Computed values

[DFT-r2SCAN] cubic SnGa7 (Fm-3m): imaginary part of the dielectric constant due to interband transitions at 0.5 eV = 122, imaginary part of the dielectric constant due to interband transitions at 0.75 eV = 40, imaginary part of the dielectric constant due to interband transitions at 1 eV = 25, imaginary part of the dielectric constant due to interband transitions at 1.25 eV = 26, imaginary part of the dielectric constant due to interband transitions at 1.5 eV = 45, imaginary part of the dielectric constant due to interband transitions at 2 eV = 19
[DFT-r2SCAN] α-cristobalite silica: V/N = 14.3 Å³ per atom [measured: volume 14.27 Å³/atom (296 K, diffraction)]
[DFT-r2SCAN] rhombohedral Au4GeP10 (R3m): Vzz at the Ge nucleus = -4.17 ×10²¹ V/m², electric field gradient asymmetry η at the germanium nucleus = 0.00, modulus of the germanium nuclear quadrupole coupling e²Qq/h = 19.8 MHz, frequency of the uppermost Ge NQR line = 3.30 MHz
[r2SCAN+U and HSE06] CrTiO3 (P1) (remark: signs depend on the cell's orientation): piezoelectric charge constant (d11) = -3.0 pC/N, piezoelectric charge constant (d12) = -0.9 pC/N, piezoelectric charge constant (d13) = 2.1 pC/N, piezoelectric charge constant (d14) = -6.1 pC/N, piezoelectric charge constant (d15) = 0.4 pC/N, piezoelectric charge constant (d16) = -0.4 pC/N
[r2SCAN+U+rVV10] Tl2Cu2MnBr6 (C2/m): ΔHf = -0.76 eV atom⁻¹
[DFT (LDA)] cubic SnFeMn2 (F-43m): DOS within ~0.2 eV of EF = 0.993 states/eV per atom, mean magnitude of the group velocity on the Fermi surface = 2.334 10⁵ m/s, spin polarisation near the Fermi level = -22.49 %, maximum site-projected spin moment = 3.026 Bohr magnetons
[r2SCAN shifted to the HSE06 gap] triclinic GaPtF6 (P-1): RI (long-wavelength limit) = 1.68, high-frequency dielectric constant = 2.82, refractive index at 589 nm = 1.71, zero-frequency electronic birefringence Δn(0) = 0.048, refractive-index anisotropy at 589 nm = 0.055, Abbe coefficient = 26
[HSE06+D3] YZnPS (R-3m), sheet, 2 layers: calculated smallest direct gap = 2.010 eV, mh* (harmonic average over directions) = 0.229 mₑ